## orthorhombic Zr3Ir2PdZnAl2 [Amm2]
r²SCAN results
bulk modulus K: 163 GPa

## full-Heusler Ni2NbGa
r²SCAN results
Raman shift of the strongest line: 129 cm-1

## Al8SbP7 [F-43m]
r²SCAN results
ρ_calc: 2.67 g/cm³
energy above the lowest-energy combination of other phases: 42 meV atom⁻¹
atomisation energy per atom: 4.08 eV per atom

## R-3m LiRhO2(0001) on P6322 BaAl2O4(0001)
r²SCAN+rVV10 with HSE06 band edges results
VBO (LiRhO2 − BaAl2O4): 2.85 eV
CBO (LiRhO2 − BaAl2O4): 0.60 eV

## orthorhombic indium niobate [Cmcm]
r²SCAN results
bulk modulus K: 75 GPa
lab value: InNbO4 (P2/c): bulk modulus = 179 GPa (powder, synchrotron X-ray diffraction under pressure)

## orthorhombic CsMgPdF6 [Imma]
r²SCAN shifted to the HSE06 gap results
refractive index n along [100] at λ = 589 nm: 1.62
refractive index at 589 nm for light polarized along b: 1.93
index of refraction along c at a wavelength of 589 nm: 1.60

## monoclinic Y3Ni3Si [C2/m]
r²SCAN results
hyperbolic spectral bandwidth Δ(ħω): 0.00 eV
average imaginary part of the interband relative permittivity (800–2500 nm): 36

## LaMgSnBi [Pmmm]
r²SCAN+rVV10 results
magnitude of the Mg quadrupole coupling constant: 3.40 MHz
maximum magnesium nuclear quadrupole resonance (NQR) frequency: 0.930 MHz
main component Vzz of the EFG tensor at Sn: 21.2 ×10²¹ V/m²
ηQ(Sn): 0.91
main component Vzz of the EFG tensor at Bi: 56.0 ×10²¹ V/m²
ηQ(Bi): 0.59

## monoclinic In2WO6 [C2/m]
PET-OMat-S (machine-learned potential) results
remark: without LO-TO splitting
maximum zone-center phonon frequency (no LO-TO splitting): 895 cm-1

## monoclinic MgInF5 [C2/c], (11-2) surface
r²SCAN results
ΔE_ads(CO) with the XC functional of this run: -0.38 eV

## B1 lead selenide, electron carriers
HSE06+SOC results
thermopower at 900 K for a doping level of 1e+18 cm⁻³: -24 uV/K
thermopower at 900 K for a doping level of 1e+19 cm⁻³: -145 uV/K
thermopower at 900 K for a doping level of 1e+20 cm⁻³: -137 uV/K

## β-HfB2O5
r²SCAN results
remark: without LO-TO splitting
maximum zone-center phonon frequency (no LO-TO splitting): 1153 cm-1